crystal; space group; case; method; remark; result; experiment
Y-Mg-Rh compound YMgRh; Pnma; -; DFT-r2SCAN; -; "reflectivity at 450 nm 56 %; reflectivity at 550 nm 56 %; reflectivity at 633 nm 56 %; reflectivity at 650 nm 56 %"; -
SmScO3; Pnma; -; revPBE+D3; -; volume per atom 12.7 Å³/atom; volume = 12.70 Å³/atom (diffraction)
β-FeSi2; -; -; PBEsol+DMFT; -; "largest long-lived d-shell local moment in the paramagnetic state 0.000 μ_B; max. instantaneous d moment 1.573 μ_B"; -
ZnN2O6; R-3; -; DFT-HSE06; -; calculated minimum direct energy gap 5.19 eV; -
ZnLi4SeO6; C2; -; DFT-HSE06; -; "calculated minimum direct energy gap 4.38 eV; calculated band gap in the presence of spin-orbit coupling 4.20 eV"; -
Fe-Rh-Ga compound Fe3Rh2Ga; Immm; -; DFT-r2SCAN; -; "mass density 9.51 g/cm^3; energy above the convex hull of competing phases 16 meV/atom; E_coh per atom 4.97 eV per atom; D(EF) 0.36 per eV per atom"; -
RuIr3Cu2B3 (ruthenium iridium copper boride); Amm2; -; DFT-r2SCAN; -; "NN Ir–B separation 2.12 angstrom; NN Ru–B separation 2.19 angstrom; closest Cu–Cu contact distance 2.45 angstrom"; -
Ho-Ag-Sn compound HoAgSn; P6_3mc; conduction electrons; r²SCAN + spin-orbit coupling; The undoped crystal's own electrons and holes change the coefficient by 10 μV/K or more up to 10²¹ per cm³ at 300 K, up to 10²¹ at 600 K and up to 10²¹ at 900 K, and the second set's often at heavier doping and lower temperature too. Those values hang on the overlap, and on giving electrons and holes the same relaxation time. r2SCAN can close a real gap. In the DFT code and without spin-orbit coupling, HSE06 gives these bands no gap; "Seebeck coefficient α for a doping density of 1e+18/cm³ at 900 K -31 μV K⁻¹; Seebeck coefficient α for a doping density of 1e+19/cm³ at 900 K -31 μV K⁻¹; Seebeck coefficient α for a doping density of 1e+20/cm³ at 900 K -32 μV K⁻¹; Seebeck coefficient α for a doping density of 1e+21/cm³ at 900 K -36 μV K⁻¹"; -